Calculated properties

With r2SCAN meta-GGA, we obtain for Fe3Pt (space group Fm-3m) a largest atomic moment of 3.15 μB, a magnetisation of 2.11 T, a size of the spin polarisation at Fermi level of 54 % and a lead of parallel spins over the best other order of 144 meV per magnetic atom. In experiments on Fe0.75Pt0.25 (Pm-3m), the saturation moment per atom is 2.15 μB. In experiments on Fe3Pt (ordered fcc, Pm-3m), the ordered moment is 2.7 μB (for Fe).
Calculations on CoH4Lu (space group Cmcm) with r2SCAN meta-GGA yield a largest atomic moment of 1.28 μB, a magnetisation of 0.00 T and a lead of parallel spins over the best other order of -116 meV per magnetic atom.